Calculated properties

| Compound | Space group | Theory | Isotropic shear modulus [GPa] | Isotropic Young's modulus [GPa] | Isotropic Poisson's ratio | Elastic constant C11 [GPa] | Elastic constant C12 [GPa] | Elastic constant C13 [GPa] | experimental value |
|---|---|---|---|---|---|---|---|---|---|
| zinc-blende ZnS | F-43m | HSEsol | 35.8 | 93.7 | 0.308 | 111 | 66.9 | 66.9 | shear modulus = 30.9 GPa (isotropic average of measured elastic constants), Young's modulus = 87.6 GPa, Poisson's ratio = 0.29 (sphalerite, CVD material), C11 = 104.62 GPa (β, single crystal), C12 = 65.1 GPa (cubic, single crystal, 193 K) |